[r²SCAN+rVV10] GeSe3Te2Y6 (space group No. 12): interband ε_2 at 0.5 eV = 56, interband ε_2 at 0.75 eV = 28, interband ε_2 at 1 eV = 11, interband ε_2 at 1.25 eV = 5.7, interband ε_2 at 1.5 eV = 3.8, interband ε_2 at 2 eV = 4.7
[DFT (r2SCAN)] CRu2SiTh (space group No. 63): plasma frequency = 2.98 eV, r.m.s. Fermi speed = 3.89 ×10⁵ m/s, bulk resistivity × electron mean free path = 22.7 ×10⁻¹⁶ Ω m², minimum unscreened plasma frequency = 2.40 eV, maximum Drude plasma frequency = 3.70 eV, resistivity–mean free path product along the best axis = 15.5 ×10⁻¹⁶ Ω m²
[r²SCAN shifted to the HSE06 gap] Br2CaH2O2Sn (space group No. 156): refractive index in the long-wavelength limit = 2.04, high-frequency dielectric constant ε_∞ = 4.14, refractive index at 589 nm = 2.12, double refraction at long wavelengths = 0.072, birefringence at a wavelength of 589 nm = 0.082, Abbe number = 16
[rVV10] Hf3ZrSe8 (space group P-3m1), at 2 GPa: lowest zone-center optical phonon frequency (negative if imaginary) = 19.41 cm⁻¹
[DFT (r2SCAN)] CrCs2Cu2S4 (space group No. 132): magnetic ordering (Curie) temperature = 9.5 K, mean-field estimate of the ordering temperature = 12 K, Curie–Weiss temperature = 12 K, spin-wave bandwidth = 4.7 meV, quadratic spin-wave dispersion coefficient = 23 meV Å², exchange stiffness = 0.08 pJ/m
[DFT (r2SCAN)] Cu2SiSr (space group No. 194), constrained to the CaCu2Si lattice: intrinsic resistivity at 300 K = 12.3 μΩ-cm
[DFT (r2SCAN)] IrN2Ti4 (space group No. 63) (remark: metallic, and in good metals electrons carry most of the heat): ratio of bulk modulus to shear modulus = 1.75, speed of sound (longitudinal) = 7.20 km s⁻¹, v_t = 4.10 km s⁻¹, average sound speed v_avg = 4.56 km s⁻¹, Debye temperature (Θ_D) = 587 K, minimum lattice thermal conductivity κ_min = 1.6 W/m-K
[DFT (r2SCAN)] Rb2Sr2UO6 (space group C2/m): electric field gradient V_zz at Rb = -7.81 ×10²¹ V/m², asymmetry parameter η of the Rb EFG tensor = 0.26, Rb quadrupolar coupling constant C_Q (absolute value) = 25.2 MHz, highest ν_NQR(Rb) = 12.7 MHz, electric field gradient V_zz at Sr = 9.03 ×10²¹ V/m², asymmetry parameter η of the Sr EFG tensor = 0.13
[optB88-vdW] Se6TaW2 (space group No. 8) (remark: doubtful: it includes the strain energy of another functional's geometry): ΔE_f = -0.63 eV/atom
[r²SCAN+rVV10] glassy germanium-selenium-sulfur (31 at.% Ge, 57 at.% Se and 12 at.% S) (remark: a learned potential made the glass): harmonic phonon specific heat at 100 K = 0.221 J/(g K), harmonic phonon specific heat at 150 K = 0.272 J/(g K), harmonic phonon specific heat at 200 K = 0.300 J/(g K), harmonic phonon specific heat at 250 K = 0.315 J/(g K), harmonic phonon specific heat at 300 K = 0.325 J/(g K), harmonic phonon specific heat at 400 K = 0.335 J/(g K)
[r²SCAN+rVV10] NbAs(001)/Nb3Sn(100): shortest film–substrate distance = 2.69 Å, work function difference (NbAs minus Nb3Sn) = 0.654 eV
[r²SCAN+U] CsF6FeTl2 (space group No. 14): net spin moment = 0.00 μB/atom
[DFT (r2SCAN)] Au3BiGa4Sr2 (space group No. 115): ratio of absorption cross-section to particle volume for a small sphere suspended in water at wavelengths of 400 to 700 nm = 17 μm²/μm³, ratio of absorption cross-section to particle volume for a small sphere suspended in water at wavelengths of 700 to 1350 nm = 4.7 μm²/μm³
[r²SCAN+rVV10] (H3O)(H2)Cl·2H2O (space group No. 9): ΔE(VB1–VB2) = 0.00 eV
[DFT (r2SCAN)] AuCuGa2Te4 (space group No. 121): density ρ = 6.585 g cm⁻³, mean nearest-neighbour distance = 2.604 Å, lattice parameter a = 6.109 Å, c-axis lattice parameter = 12.30 Å, Ga-site bond length averaged over the 4 nearest neighbours = 2.671 Å
[r²SCAN+rVV10 with HSE06 band edges] Al2Mg2Se5 (space group No. 164), Li replacing Mg, Δμ at the growth limit of lowest defect ΔH_f (remark: further charges may be stable): formation energy at the VBM for charge state +1 = 1.29 eV, formation energy at the VBM for charge state 0 = 0.92 eV, formation energy at the VBM for charge state -1 = 1.49 eV
[DFT (LDA)] CInTiV (space group No. 186): calculated energy gap = 0.00 eV
[MS-B86bl] rock-salt ZrC (space group Fm-3m): cell volume per atom = 13.1 A^3/atom; vs experiment: volume 12.98 Å³/atom (298 K, diffraction)
[r²SCAN+rVV10] glassy SiN0.562 (mass density 2.550 g cm⁻³) (remark: a learned potential made the glass; this method failed its lab check; its conductivities tend to be low): Allen–Feldman thermal conductivity κ_AF at T = 600 K = 1.05 W/m-K
[r²SCAN+rVV10] Br8KSbSr2 (space group No. 10): conduction-band effective mass along the [101] axis = 0.35 m_e, effective electron mass at 2° to the [10−1] direction = 3.8 m_e
[DFT (r2SCAN)] Tm5Mg24 (space group I-43m): reflectance at 450 nm = 71 %, reflectance at 550 nm = 71 %, reflectance at 633 nm = 77 %, reflectance at 650 nm = 77 %
[r²SCAN+rVV10] bismuth selenide (space group No. 12): electron affinity E_EA of the free-standing monolayer = 4.33 eV, out-of-plane distance between a layer's outermost nuclei = 6.30 Å, d_interlayer (bulk) = 7.28 Å, shortest interatomic distance between layers = 3.59 Å
[DFT (r2SCAN)] B33 NiZr (space group No. 63): lattice parameter a = 3.268 Å, b-axis lattice constant = 10.025 Å; vs experiment: a = 3.262, b = 9.972, c = 4.103 Å (orthorhombic Cmcm, 300 K, powder XRD, on the paper's own axes)
[r²SCAN+rVV10] a-Si0.93Al0.07O0.824N0.761 (remark: a learned potential made the glass): harmonic phonon specific heat at 100 K = 0.204 J/(g K), harmonic phonon specific heat at 150 K = 0.357 J/(g K), harmonic phonon specific heat at 200 K = 0.494 J/(g K), harmonic phonon specific heat at 250 K = 0.612 J/(g K), harmonic phonon specific heat at 300 K = 0.712 J/(g K), harmonic phonon specific heat at 400 K = 0.864 J/(g K)
[r²SCAN+rVV10] titanium trisulfide (space group No. 11): bulk modulus K = 44 GPa
[DFT (r2SCAN)] Ca3MoN8Ta3 (space group No. 166): electronic density of states N(E_F) with SO coupling = 0.24 per eV per atom
[DFT (r2SCAN)] YSc4Pd5 (space group P4/mmm): lattice parameter a = 3.344 Å, c-axis lattice parameter = 16.60 Å
[DFT (r2SCAN)] AsEuGeRu2 (space group No. 107): ΔE_f = -0.72 eV/atom
[r²SCAN shifted to the HSE06 gap with spin–orbit coupling] Ba2LiNpO6 (space group No. 12): refractive index in the long-wavelength limit = 2.04, high-frequency dielectric constant ε_∞ = 4.17, refractive index at 589 nm = 2.11, double refraction at long wavelengths = 0.005, birefringence at a wavelength of 589 nm = 0.005, energy at which direct absorption first reaches 1 per micrometre = 2.67 eV
[hybrid DFT (HSE06)] AgCl6PbRb (space group No. 149): calculated energy gap = 1.68 eV
[DFT (r2SCAN)] PSeSn2 (space group No. 166): partial DOS of Sn 5s states at E_F per eV and Sn atom = 0.23, partial DOS of Sn 5p states at E_F per eV and Sn atom = 0.21, partial DOS of P 3p states at E_F per eV and P atom = 0.43, partial DOS of Se 4p states at E_F per eV and Se atom = 0.41
[DFT (LDA)] Cs2F6KRh (space group No. 225): cell volume per atom = 17.1 A^3/atom